Laboratory data

[experimental] C10H8Cl2I2N2Pd (P-1, 25 atoms per cell, 150 K, diffraction): volume of the conventional unit cell = 346.2 Å³
[experimental] Si (Fd-3m, 8 atoms per cell, 298 K, diffraction): volume of the conventional unit cell = 160.1 Å³
[experimental] FeP3H6O6 (R-3, hexagonal axes, 96 atoms per cell, 293 K, diffraction): volume of the conventional unit cell = 1062 Å³
[experimental] LiNiO2 (α-NaFeO2 type, R-3m, hexagonal axes, 12 atoms per cell, powder, 2.0% Ni in Li layer, XRD Rietveld refinement): volume of the conventional unit cell = 101.8 Å³
[experimental] SmH2 (fluorite type, Fm-3m, 12 atoms per cell): volume of the conventional unit cell = 155.4 Å³
[experimental] YH2 (fluorite, Fm-3m, Z = 4, 298 K): volume of the conventional unit cell = 141.3 Å³
[experimental] C6H12O4S (P21, 46 atoms per cell, 273 K, diffraction): volume of the conventional unit cell = 380.6 Å³
[experimental] CsI (CsCl type (B2), Pm-3m, Z = 1, 298 K): volume of the conventional unit cell = 94.82 Å³
[experimental] CaGa2Ni (Cmcm, Z = 4, 293 K, diffraction): volume of the conventional unit cell = 292.7 Å³
[experimental] Si (diamond, Fd-3m, 8 atoms per cell, 298 K): volume of the conventional unit cell = 160.2 Å³
[experimental] Mg2Nd (Cu2Mg type, Fd-3m, 24 atoms per cell): volume of the conventional unit cell = 651.9 Å³
[experimental] CsC4O3N2H4Br (P21/c, 60 atoms per cell, 293 K, diffraction): volume of the conventional unit cell = 863.3 Å³
[experimental] H9C3N5Cl2 (P-1, Z = 2, 293 K, diffraction): volume of the conventional unit cell = 403.1 Å³
[experimental] GeTe2O6 (P21/c, Z = 2, 293 K, diffraction): volume of the conventional unit cell = 266.5 Å³
[experimental] C7H7NO5U (P-1, 42 atoms per cell, 100 K, diffraction): volume of the conventional unit cell = 445 Å³
[experimental] NaIn (NaTl type (B32), Fd-3m, Z = 8): volume of the conventional unit cell = 390.9 Å³